Values from experiment

VO (NaCl type, Fm-3m, 8 atoms per cell, 1073 K, varies with oxygen content) | measured | unit cell volume 67.02 Å³
PH10C3NO4 (P21/c, 76 atoms per cell, 293 K, diffraction) | measured | unit cell volume 627.2 Å³
HgC5NH3Br2Cl2 (P21/c, Z = 4, 293 K, diffraction) | measured | unit cell volume 1004 Å³
Cr4AgBiO14 (I4, 40 atoms per cell, diffraction) | measured | unit cell volume 586.7 Å³